Calculated properties

| Crystal | Space group | Case | Functional | Remark | Result | lab value |
|---|---|---|---|---|---|---|
| beryllium zinc sulfide (BeZnS2) | P3m1 | - | HSE06@PBE | - | computed min. direct gap 4.488 eV | - |
| Li2ZrN2 | P-3m1 | - | r2SCAN meta-GGA | - | calculated density 4.38 g/cm3; cohesive energy (E_coh) 5.00 eV atom⁻¹ | - |
| Cs2NaAsO4 | P21/m | - | r2SCAN meta-GGA | without LO-TO splitting | top zone-centre optical mode 814 cm-1 | - |
| FMnO | P21/m | - | r2SCAN+rVV10 | - | formation enthalpy -2.4 eV atom⁻¹ | - |
| delta′-NbN | P63/mmc | -1% biaxial strain in the (0001) plane | r2SCAN meta-GGA | - | density of states within about 0.2 eV of the Fermi energy 0.166 states/eV per atom; avg. Fermi velocity vF 4.491 10⁵ m/s; direction-averaged ωp 2.991 eV; in-plane Drude plasma frequency 2.819 eV; ħω_p,c 3.309 eV; orientationally averaged ρλ figure of merit 26.67 10⁻¹⁶ Ω m² | NbN (Fm-3m): plasma energy 8.89 eV (film, Drude-Lorentz fit to a published dielectric function), plasma energy 9.15 eV (film, Drude-Lorentz fit to a published dielectric function), plasma energy 10.6 eV (film, ellipsometry) |
| lithium vanadium fluoride (LiV2F6) | R3 | - | r2SCAN meta-GGA | - | calculated density 3.55 g/cm3; decomposition energy (negative if stable) 40 meV/atom; cohesive energy (E_coh) 4.99 eV atom⁻¹; DOS at the Fermi level 0.38 per eV per atom | - |
| Zr2SbN2 | I4/mmm | - | r2SCAN+rVV10 | - | calculated density 6.24 g/cm3; cohesive energy (E_coh) 6.28 eV atom⁻¹; DOS at the Fermi level 0.12 per eV per atom | - |
| BiIK2O6 | R-3 | - | DFT (PBE) | - | calculated density 5.56 g/cm3; cohesive energy (E_coh) 3.45 eV atom⁻¹ | - |
| B2 ReTi | - | - | PBEsol with the coupling to phonons | - | electronic specific heat coefficient γ 3.84 mJ/(mol K²) | - |
| nickel manganese oxide (NiMnO2) | R-3m | - | r2SCAN+U fit to orders, Monte Carlo | - | Néel temperature from energy mapping 278 K | - |
| NiAuSn2 intermetallic | P63/mmc | non-spin-polarized | r2SCAN meta-GGA | - | volume per atom 20 Å³ per atom | - |
| indium aluminum nitride (InAlN2) | R-3m | biaxially strained by +2% in the (0001) plane, cell otherwise fixed | DFT (PBEsol) | - | E_strain 13.26 meV/atom; half-trace of the in-plane stress tensor (compression negative) 9.866 GPa | - |
| L10 CrPt | - | - | r2SCAN meta-GGA | - | magnetic moment 0.0 Bohr magnetons per atom | - |
| AlNi intermetallic | R-3m | - | CHGNet 0.3.0 (machine-learned potential) | - | volume per atom 13 Å³ per atom | AlNi (Pm-3m): volume 11.96 Å³/atom (diffraction) |
| Mo2RuCu intermetallic | P4mm | - | PET-OMAD-S (machine-learned potential) | - | formation enthalpy 0.2 eV atom⁻¹ | - |
| cobalt aluminum silicide (CoAlSi) | F-43m | - | r2SCAN meta-GGA | - | formation enthalpy -0.3 eV atom⁻¹ | - |